We ran DFT (PBEsol) on AlBN2 (R3m) (-1% uniaxial strain along [0001]) and found that its unit-cell parameter a is 2.852 angstrom, its lattice parameter c is 13.87 angstrom, its volumetric mass density is 3.355 g/cm3, its mean NN distance is 1.637 angstrom, its minimum first-shell coordination distance d_min of Al is 1.801 angstrom and its maximum first-shell bond length around aluminum is 1.866 angstrom.
We ran r2SCAN meta-GGA on Ge1 Si3 (P3m1) and found that its unit-cell parameter a is 3.866 angstrom, its lattice parameter c is 6.391 angstrom, its volumetric mass density is 3.150 g/cm3, its mean NN distance is 2.369 angstrom, its minimum first-shell coordination distance d_min of Ge is 2.382 angstrom and its maximum first-shell bond length around germanium is 2.414 angstrom.
When marcasite-type FeSe2 (Pnnm) is calculated with DFT (PBEsol), the unit-cell parameter a is 4.725 angstrom, the unit-cell edge length b is 5.694 angstrom, the lattice parameter c is 3.549 angstrom, the volumetric mass density is 7.436 g/cm3, the mean NN distance is 2.330 angstrom and the minimum first-shell coordination distance d_min of Se is 2.330 angstrom. As measured, FeSe2 (Pnnm) has a = 4.8 Å (oP6, on the paper's own axes) and a density of 7.134 g/cm³ (ferroselite, 298 K, X-ray cell volume).
When K1 La1 Te2 (R-3m) is calculated with DFT (PBEsol), the unit-cell parameter a is 4.645 angstrom, the lattice parameter c is 24.20 angstrom, the volumetric mass density is 4.774 g/cm3 and the mean NN distance is 3.284 angstrom. As measured, it has a = 4.666 Å (single crystal, single-crystal X-ray diffraction).
We ran r2SCAN meta-GGA on C1 Ti1 Zr1 (R3m) and found that its unit-cell parameter a is 3.217 angstrom, its lattice parameter c is 15.23 angstrom, its volumetric mass density is 5.514 g/cm3 and its mean NN distance is 2.182 angstrom.
We ran r2SCAN meta-GGA on cubic K3Bi (Fm-3m) and found that its unit-cell parameter a is 8.606 angstrom, its volumetric mass density is 3.400 g/cm3, its mean NN distance is 3.727 angstrom, its minimum first-shell coordination distance d_min of K is 3.727 angstrom and its maximum first-shell bond length around potassium is 3.727 angstrom. When it is measured, a = 8.805 Å (BiF3 type, high-temperature phase, above 673 K). When K3Bi (hexagonal, P63/mmc) is measured, the density is 2.98 g/cm³ (calculated density).
When MgSc (R-3m) is calculated with DFT (PBEsol), the unit-cell parameter a is 5.035 angstrom, the lattice parameter c is 6.180 angstrom, the volumetric mass density is 2.542 g/cm3, the mean NN distance is 3.084 angstrom and the average distance d_avg from Sc to the 8 nearest atoms is 3.086 angstrom.
We ran DFT (PBE) on a Ge atom occupying a P lattice site in F6 Li1 P1 (R-3) (under +3% of biaxial strain in the (0001) plane (on the ordered crystal's own axes), 1 in 4) and found that its unit-cell parameter a is 5.219 angstrom, its lattice parameter c is 12.92 angstrom, its average distance from the dopant site to its 6 nearest neighbors is 1.820 angstrom and its ΔV/V (per-atom volumes) is 2.499 %.
We ran DFT (PBEsol) on Fe6Co5Ni (Pmmm) and found that its unit-cell parameter a is 2.794 angstrom, its unit-cell edge length b is 5.617 angstrom, its lattice parameter c is 8.385 angstrom, its volumetric mass density is 8.688 g/cm3, its mean NN distance is 2.420 angstrom and its minimum first-shell coordination distance d_min of Co is 2.416 angstrom.
We ran DFT (PBEsol) on β-LiPb (Pm-3m) and found that its unit-cell parameter a is 3.510 angstrom, its volumetric mass density is 8.220 g/cm3 and its mean NN distance is 3.040 angstrom. Experimentally, it has a = 3.561 Å (B2).
When Ca1 Hf1 Li1 Nb1 O6 (F-43m) is calculated with DFT (PBEsol), the unit-cell parameter a is 7.992 angstrom, the volumetric mass density is 5.392 g/cm3 and the mean NN distance is 2.142 angstrom.
When Cu2 Li1 P2 (I4/mmm) is calculated with r2SCAN meta-GGA, the unit-cell parameter a is 3.859 angstrom, the lattice parameter c is 9.482 angstrom, the volumetric mass density is 4.609 g/cm3 and the mean NN distance is 2.373 angstrom. In experiments on Cu2 Li1 P2 (I4/mmm), a = 3.887, c = 9.55 Å (diffraction).
We ran DFT (PBE) on C substituting for N (site 5 of 6) in GaAlN2 (P3m1) (5.56% C) and found that its unit-cell parameter a is 3.183 angstrom, its lattice parameter c is 15.47 angstrom, its average distance from the dopant site to its 4 nearest neighbors is 1.972 angstrom and its ΔV/V (per-atom volumes) is 1.025 %.
We ran DFT (PBEsol) on Ga3 Ni2 (P-3m1) (+1% biaxial strain in the (0001) plane) and found that its unit-cell parameter a is 4.044 angstrom, its lattice parameter c is 4.837 angstrom, its volumetric mass density is 7.918 g/cm3, its mean NN distance is 2.419 angstrom, its minimum first-shell coordination distance d_min of Ga is 2.416 angstrom and its maximum first-shell bond length around gallium is 2.913 angstrom. When unstrained Ga3 Ni2 (D5_13 type, P-3m1) is measured, a = 4.06, c = 4.9 Å.
We ran DFT (PBEsol) on AlB2-type ScB2 (P6/mmm) and found that its unit-cell parameter a is 3.126 angstrom, its lattice parameter c is 3.484 angstrom, its volumetric mass density is 3.749 g/cm3, its mean NN distance is 2.039 angstrom, its minimum first-shell coordination distance d_min of B is 1.805 angstrom and its maximum first-shell bond length around boron is 1.805 angstrom. As measured, ScB2 (P6/mmm) has a = 3.146, c = 3.517 Å (AlB2 type) and a density of 3.67 g/cm³ (hexagonal, theoretical density).
When Cd2SSe (P3m1) is calculated with DFT (PBEsol), the unit-cell parameter a is 4.215 angstrom, the lattice parameter c is 6.884 angstrom, the volumetric mass density is 5.265 g/cm3 and the mean NN distance is 2.555 angstrom.